compound & symmetry & system & method & remark & result & experimental value \\
\hline
Ba2NPZn & P21/m & - & r²SCAN+rVV10 & - & elastic stiffness C11 76.8 GPa; elastic stiffness C12 28.8 GPa; elastic stiffness C13 36.7 GPa; elastic stiffness C22 113 GPa; elastic stiffness C23 27.5 GPa; elastic stiffness C33 81.9 GPa & - \\
AlFeIrNb & F-43m & (110) slab, 4.3 Å thin film & HISS & - & net magnetization 0.26 Bohr magnetons per atom & - \\
C8H11N4NaO8 & P-1 & - & r²SCAN+rVV10 & - & Na-site Vzz 0.55 ×10²¹ V/m²; sodium electric field gradient (EFG) asymmetry parameter 0.86; magnitude of CQ(Na) 1.40 MHz; Na NQR frequency ν_NQR (highest line) 0.779 MHz & - \\
C2Ta2V & C2/m & - & r²SCAN & - & shear modulus G 150 GPa; modulus of elasticity 377 GPa; Poisson ratio 0.26; density 12 g/cm³; inverse volume compressibility 257 GPa; universal anisotropy index A^U 0.39 & - \\
CaPd2Sn2 & P4/nmm & - & r²SCAN & - & width of the energy range where the principal components of Re ε differ in sign 0.00 eV; average interband ε₂ between 800 and 2500 nm 39 & - \\
ordered Zr0.5Ti0.5O2 & I41/a & - & r²SCAN & - & pressure coefficient of the highest-frequency mode 2.9 cm-1/GPa; Grüneisen parameter of the highest-frequency mode 0.78; minimum of −∂ln ωi/∂ln V over modes with ωi ≥ 50 cm-1 -4.0; bulk modulus (K) 205 GPa & Zr0.5Ti0.5O2 (columbite-type (alpha-PbO2), disordered cations, Pbcn): bulk modulus = 144 GPa (ceramic, 300 K, high-pressure x-ray diffraction) \\
Co2GaLa & Pmma & - & r²SCAN & - & N(EF) 0.82 per eV per atom & - \\
Ag3SeTe2 & Immm & - & r²SCAN & - & DOS at the Fermi level (SOC included) 0.54 per eV per atom & - \\
Ag4In4PoO4(SeO4)7 & Cm & - & r²SCANh & - & net magnetization 0.00 Bohr magnetons per atom & - \\
ZnMnScS4 & Imma & - & HSE06 & - & theoretical energy gap 0.00 eV & - \\
Sb2Sr2Te & - & (101) film, film thickness ~12 Å, plane indexed on the ordered lattice & HSE06 & doubtful & CBM depth below vacuum 2.34 eV & - \\
AgLaSn & P63mc & - & r²SCAN & - & closest Ag–Sn contact distance 2.84 Å; closest La–Ag contact distance 3.25 Å & - \\
IrLaZn & Pnma & - & r²SCAN & - & DOS at the Fermi level (SOC included) 0.47 per eV per atom; binding energy per atom relative to free atoms (SOC included) 4.55 eV/atom & - \\
stannite-type CdCu2GeTe4 & - & +2% uniaxial deformation along [001] & r²SCAN & - & cell length a 6.139 Å; unit cell dimension c 12.23 Å; density 5.925 g/cm³; ⟨dNN⟩ 2.618 Å; shortest Cd–neighbor distance in the first coordination shell 2.841 Å; first-shell Cd bond distance (max.) 2.841 Å & unstrained CdCu2GeTe4 (stannite, I-42m): density = 6.12 g/cm³ (300 K, X-ray); unstrained CdCu2GeTe4 (tetragonal, I-42m): a = 6.114 Å (XRD) \\
orthorhombic LaO3Sc & - & nitrogen-on-oxygen substitution (N_O), Wyckoff 8d, x = 0.2, y = 0.55, z = 0.7 & HSE06 & - & (3+/2+) triple donor level above the valence band 1.12 eV; (3+/2+) triple donor level below the conduction band 4.73 eV; (0/−) acceptor level above the valence band 2.12 eV; (0/−) acceptor level below the conduction band 3.72 eV & - \\
MnTi3S8 & R-3m & - & r²SCAN+rVV10 & - & theoretical energy gap 0.00 eV & - \\
IrMn2 & P4/mmm & - & r²SCAN & - & density 12.02 g/cm³; energy relative to competing phases 6 meV/atom; atomization energy per atom 4.93 eV/atom & - \\
Ag2W5 & C2/m & (110) slab, 8.7 Å thin film & PBEsol & - & work function 4.65 eV & - \\
AgMg(110)/baddeleyite-type HfO2(001) interface & - & - & r²SCAN+rVV10 & - & interfacial distance 1.70 Å & - \\
Fddd Ag2SO4(001) on P4/nmm AgLaOS(001), coincidence cell 2 & - & - & r²SCAN+rVV10 & - & minimum distance across the interface d_min 2.32 Å; interface dipole 1.41 eV & - \\
BaSi2-type BaGe2 & - & (210) slab & r²SCAN & - & surface energy 0.46 J/m2 & - \\
S4SnTe & P2/m & - & rVV10 & - & E_f -0.26 eV/atom & - \\
CaCsI6La & P312 & - & PBEsol & - & volume 51.7 Å^3/atom & - \\
Mg2Ni3O8 & C2/m & - & r²SCAN & - & cell length a 9.934 Å; lattice constant b 5.586 Å; unit cell dimension c 4.745 Å & - \\